Mg2AsN3 (Cmc21), interstitial H
functional: DD-RSH-CAM
E(1+/1−) - E_VBM: 3.89 eV
E_CBM - E(1+/1−): 1.06 eV

orthorhombic Y₃BiO₇ (Cmcm, no. 63)
functional: DFT (r2SCAN)
modulus of rigidity: 82.9 GPa
Young's modulus E: 212 GPa
Poisson's ratio σ: 0.28
mass per unit volume: 6.42 g/cm^3
bulk modulus: 157 GPa
universal anisotropy index A^U: 0.04

orthorhombic IrGe (Pnma, no. 62)
functional: DFT (r2SCAN)
Drude plasma frequency: 5.03 eV
rms electron group velocity at EF: 5.45 ×10⁵ m/s
λ × ρ0: 11.4 ×10⁻¹⁶ Ω m²
min. plasma freq.: 3.60 eV
highest plasma frequency ωp in any direction: 6.32 eV
resistivity × MFP along the best axis: 7.81 ×10⁻¹⁶ Ω m²

n = 2 Ruddlesden–Popper Sr₃Ti₂O₇
functional: DFT (r2SCAN)
ion-clamped dielectric constant: 4.90
frequency of the softest optical mode at the Brillouin-zone center: 85 1/cm
highest Γ-point phonon frequency including LO–TO splitting: 743 1/cm
lowest polar phonon frequency: 93 1/cm
zero-frequency birefringence: 8.24
experiment: electronic permittivity = 4.7 (powder, infrared reflectivity fit)

1T-tin diselenide (P3̄m1, no. 164), hydrogen at an interstitial site (Hᵢ)
functional: hybrid DFT (HSE06)
E(1+/0) - E_VBM: 1.28 eV
E_CBM - E(1+/0): 0.02 eV

tetragonal tantalum arsenide (I4₁md, no. 109), calcium-on-tantalum substitution (Ca_Ta), substitution level 1/18
functional: hybrid DFT (HSE06)
remark: doubtful: it includes the strain energy of another functional's geometry
substitutional energy: 1.72 eV

CaIrZn3 (P4/nmm)
functional: DFT (r2SCAN)
mean Ca Bader volume: 14.7 Å³
mean Ir Bader volume: 27.9 Å³
mean Zn Bader volume: 17.8 Å³

SrSiAs2 (C2/c)
functional: r2SCAN+rVV10 shifted to the HSE06 gap
n(589 nm, E ⊥ ab): 3.40
index of refraction for b-polarized light (589 nm): 3.50
a-axis refractive index at 589 nm: 3.51

cubic HfPtNiZn (F4̄3m, no. 216)
functional: PET-OMat-S (machine-learned potential)
softest optical mode frequency at q = 0 (negative if unstable): 94.96 1/cm

trigonal Ni₂PdF₆ (P3̄1m, no. 162), evaluated at temperature T = 600 K
functional: r2SCAN+U
frequency at 50% cumulative lattice thermal conductivity for 100 nm grains: 77 1/cm
frequency at 90% cumulative lattice thermal conductivity for 100 nm grains: 173 1/cm

sillenite Bi₁₂O₁₆(PO₄)
functional: r2SCAN, intrinsic part, bands filled at 300 K
r2SCAN spin Hall conductivity with spin polarization parallel to the spin current: 7 ħ/e S/cm
spin Hall conductivity (r2SCAN): 80 ħ/e S/cm

hexagonal Pr₈CoGa₃ (P6₃mc, no. 186)
functional: DFT (r2SCAN)
local magnetic moment on Co excluding 4f moments: 1.18 μB

monoclinic ScHfAu₄ (C2/m, no. 12)
functional: DFT (r2SCAN)
atomic volume: 18.3 Å^3/atom

monoclinic Zn₃O₂Se (P2₁/c, no. 14)
functional: r2SCAN+rVV10
total magnetic moment per atom: 0.00 Bohr magnetons per atom

rhombohedral KPrS₂ (R3̄m, no. 166)
functional: r2SCAN+rVV10
phonon cutoff frequency: 295 1/cm
highest LO phonon frequency at Γ: 295 1/cm
⟨ωph⟩: 164 1/cm
ΘD from the first moment of the phonon DOS: 314 K
width of the largest phonon bandgap: 0 1/cm
ZPVE: 30.5 meV per atom

Ruddlesden–Popper Sr₃V₂O₇
functional: r2SCAN+U
average Bader charge of Sr: 1.60 e
average Bader charge of V: 2.20 e
average Bader charge of O: -1.32 e

monoclinic La₄CoAl (P2₁/m, no. 11)
functional: DFT (r2SCAN)
electronic density of states at the Fermi level N(EF): 0.97 per eV per atom

hexagonal TiRhAl (P6₃/mmc, no. 194)
functional: DFT (r2SCAN)
interband contribution to ε2 at 0.5 eV: 67
interband contribution to ε2 at 0.75 eV: 81
interband contribution to ε2 at 1 eV: 51
interband contribution to ε2 at 1.25 eV: 34
interband contribution to ε2 at 1.5 eV: 28
interband contribution to ε2 at 2 eV: 24

tetragonal MgNi₂O₄ (I4₁/amd, no. 141), evaluated at temperature T = 600 K
functional: r2SCAN+U
frequency at 50% cumulative lattice thermal conductivity for 100 nm grains: 114 1/cm
frequency at 90% cumulative lattice thermal conductivity for 100 nm grains: 355 1/cm

monoclinic BaInF₅ (C2/c, no. 15)
functional: DFT (r2SCAN)
electron effective mass me* along the c direction: 0.61 mₑ
conduction-band effective mass along the bc-plane normal: 0.64 mₑ
me* along b: 0.69 mₑ

rhombohedral La₂GeI₂ (R3̄m, no. 166), evaluated at temperature T = 300 K
functional: r2SCAN+rVV10
median speed of the phonons responsible for heat conduction along the easiest heat-flow direction: 1.3 km/s
median lifetime of the phonons responsible for heat conduction along the easiest heat-flow direction: 18 ps

orthorhombic Y₂GeP (Cmcm, no. 63)
functional: DFT (r2SCAN)
electronic density of states at the Fermi level N(EF): 0.32 per eV per atom

PrRu2Ge2 (I4/mmm)
functional: DFT (r2SCAN)
Pr 5d partial density of states at the Fermi level per eV per Pr atom: 0.50
Ru 4d partial density of states at the Fermi level per eV per Ru atom: 0.50
Ge 4s partial density of states at the Fermi level per eV per Ge atom: 0.027
Ge 4p partial density of states at the Fermi level per eV per Ge atom: 0.17

tetragonal CaBi₂Cu₂O₄Te₂ (I4/mmm, no. 139)
functional: r2SCAN+rVV10
width of the hyperbolic region: 0.21 eV
mean imaginary part of the interband dielectric function from 800 to 2500 nm: 10

orthorhombic Y₃RuGe₂ (Pnma, no. 62)
functional: DFT (r2SCAN)
total magnetic moment per atom: 0.00 Bohr magnetons per atom

1L-lead iodide/1L-molybdenum disulfide
functional: r2SCAN+rVV10 with HSE06 band edges
remark: this method failed a lab check: barrier for holes
valence band lineup (MoS₂ measured from PbI₂): 0.560 eV

rhombohedral Na₃AuTe₂ (R3̄c, no. 167)
functional: r2SCAN+rVV10
distance to the convex hull: 0.0 meV per atom
cohesive energy: 2.89 eV/atom
mass per unit volume: 4.74 g/cm^3
formation energy per atom including spin-orbit coupling: -0.839 eV/atom

CaFeF6 (R-3)
functional: DFT (PBEsol)
softest optical mode frequency at q = 0 (negative if unstable): -159.9 1/cm

monoclinic Rb₂TeBrCl₅ (Cm, no. 8)
functional: r2SCAN+D3(BJ)-ATM
remark: doubtful: it includes the strain energy of another functional's geometry
enthalpy of formation: -1.51 eV/atom

rhombohedral TlBe₂CrF₈ (R3̄, no. 148)
functional: r2SCAN + SOC
magneto-crystalline anisotropy energy density K_MCA: -0.028 MJ/m³
magnetocrystalline anisotropy energy: -0.028 meV per magnetic atom
spin magnetization μ₀M: 0.22 T

KFe(SO4)2 (C2/m)
functional: r2SCAN+U
electron density-of-states effective mass: 26 mₑ
effective conduction band density of states (300 K): 3.2e+21 cm^-3
CB1–CB2 separation within the CBM spin channel: 0.04 eV
effective mass of holes: 5.9 mₑ
hole DOS mass mdh: 6.5 mₑ
effective DOS Nv (T = 300 K): 4.2e+20 cm^-3

tetragonal LaPt₂Zn₄ (P4₂/mnm, no. 136)
functional: DFT (r2SCAN)
bare conduction-electron plasma energy Ep: 4.66 eV
smallest principal Drude plasma energy ħω_p: 4.30 eV
lowest volume plasmon energy Ep: 12.13 eV
plasmonic quality factor −ε1/ε2 at 633 nm: 0.42
solar-weighted absorptance of an optically thick sample: 39 %
luminous transmittance of a 10 nm thick film: 29 %